Computed values

According to HSE, Al on Zn's site in Ba2ZnBi2 [Ibam] has a (+/0) thermodynamic transition level above the valence band edge of 0.53 eV and a (+/0) thermodynamic transition level below the conduction band edge of 0.02 eV. According to r2SCAN with HSE06 band edges, S on O's site in hexagonal Y2O2S [P-3m1] (in the growth that favours it most) has a ΔE_f(q = +2) with the Fermi energy at the VBM of 1.13 eV, a ΔE_f(q = +1) with the Fermi energy at the VBM of 1.13 eV, a ΔE_f(q = 0) with the Fermi energy at the VBM of 1.72 eV, a ΔE_f(q = -1) with the Fermi energy at the VBM of 5.72 eV and a ΔE_f(q = -2) with the Fermi energy at the VBM of 9.96 eV. According to r2SCAN+rVV10 with HSE06 band edges, a substitutional Br impurity at the Se site (Br(Se)) in antimony triselenide [C2/m, monoclinic] (site 4i at 0.47 0 0.71, in the growth that favours it most) has a ΔE_f(q = +1) with the Fermi energy at the VBM of -0.13 eV, a ΔE_f(q = 0) with the Fermi energy at the VBM of 0.70 eV and a ΔE_f(q = -1) with the Fermi energy at the VBM of 1.91 eV. At the r2SCAN+rVV10 level, Ti(SeO3)2 [R3, rhombohedral] shows an effective mass of electrons of 5.00 m_0. As measured, BeF2 (amorphous, vitreous) has a density of 2 g/cm³. As measured, BeF2 (phase not stated) has a cohesive energy of 359.4 kcal/mol, or 5.195 eV per atom. At the r²SCAN level, alpha-quartz beryllium fluoride shows a formation energy relative to the convex hull of 0.0 meV per atom, an atomization energy per atom of 5.36 eV/atom and a density of 2.40 g/cm3. According to r2SCAN+SOC, mobile electrons in Tm2CdGe2 [P4/mbm, tetragonal] (remark: The undoped crystal's own electrons and holes change the coefficient by 10 μV/K or more up to 10²¹ per cm³ at 300 K, up to 10²¹ at 600 K and up to 10²¹ at 900 K, and the second set's often at heavier doping and lower temperature too. Those values, of which some even have their sign reversed, hang on the overlap, and on giving electrons and holes the same relaxation time. r2SCAN can close a real gap. In the DFT code and without spin-orbit coupling, HSE06 gives these bands no gap) has a Seebeck coefficient S at T = 300 K and doping concentration 1e+18 cm⁻³ of 0 μV K⁻¹, a Seebeck coefficient S at T = 300 K and doping concentration 1e+19 cm⁻³ of 0 μV K⁻¹, a Seebeck coefficient S at T = 300 K and doping concentration 1e+20 cm⁻³ of 0 μV K⁻¹ and a Seebeck coefficient S at T = 300 K and doping concentration 1e+21 cm⁻³ of 2 μV K⁻¹. At the r2SCAN+rVV10 level, In3I2Cl [I4/mmm, tetragonal] shows a V_zz at the I nucleus of 0.67 ×10²¹ V/m², an electric field gradient asymmetry η at the iodine nucleus of 0.00, a modulus of the iodine nuclear quadrupole coupling e²Qq/h of 11.2 MHz, a highest zero-field quadrupole resonance frequency of the I nuclei of 3.36 MHz, a V_zz at the Cl nucleus of 0.066 ×10²¹ V/m² and an electric field gradient asymmetry η at the chlorine nucleus of 0.00. At the r²SCAN level, a neutral C-on-N antisite defect (C(N)) (site 2 of 2) in a sheet of zinc tetracyanoborate (19-atom cell) (remark: doubtful) shows an ionization energy of 9.88 eV. At the r²SCAN level, SrAu2Si [Cmcm, orthorhombic] shows an ε″ (interband, 0.5 eV) of 35, an ε″ (interband, 0.75 eV) of 30, an ε″ (interband, 1 eV) of 29, an ε″ (interband, 1.25 eV) of 22, an ε″ (interband, 1.5 eV) of 18 and an ε″ (interband, 2 eV) of 13. According to r2SCAN+rVV10, europium diiodide [P2_1/c, monoclinic] (at 300 K) has a grain-interior phonon thermal conductivity parallel to a at 100 nm grain size of 0.46 W/m-K, a κ_L along b in a single 100 nm grain of 0.71 W/m-K and a κ_L along c in a single 100 nm grain of 0.52 W/m-K. According to HSE, Ga substituting for Si in CaPtSi [P213] (1 in 16) (remark: doubtful) has a ΔE_sub of 0.41 eV. At the r2SCAN+rVV10 level, cubic Sc3InN(100) on cubic YSe(100) shows an interfacial work of separation of 1.14 J/m^2, a d_min (film–substrate) of 2.76 Å and a contact potential difference Φ(film) − Φ(substrate) of 0.69 eV. When unstrained BaRuO3 (9-layer polytype, R-3m) is measured, the highest zone-centre phonon is 625 cm⁻¹ (single crystal, 300 K, Raman scattering). At the PET-OMat-S (machine-learned potential) level, 9R-BaRuO3 [R-3m] (-3.6% uniaxial strain along [11-20], other dimensions held) (remark: without LO-TO splitting) shows a maximum zone-center phonon frequency (no LO-TO splitting) of 638 1/cm. According to r2SCAN+rVV10, P-421m BaSe3(100) on I41/amd YVO4(100) has an interfacial work of separation of 0.30 J/m^2, a d_min (film–substrate) of 2.46 Å and an interface dipole barrier of 0.64 eV. At the r²SCAN level, V3Rh2Ir3 [Immm, orthorhombic] shows a DOS at the Fermi level of 0.76 per eV per atom. According to r2SCAN+U, Ba3CrPu2O9 [P3m1, trigonal] has a fully spin-polarised energy range at the top of the valence band of 0.01 eV and an opposite-spin CBM relative to the overall CBM of 0.46 eV.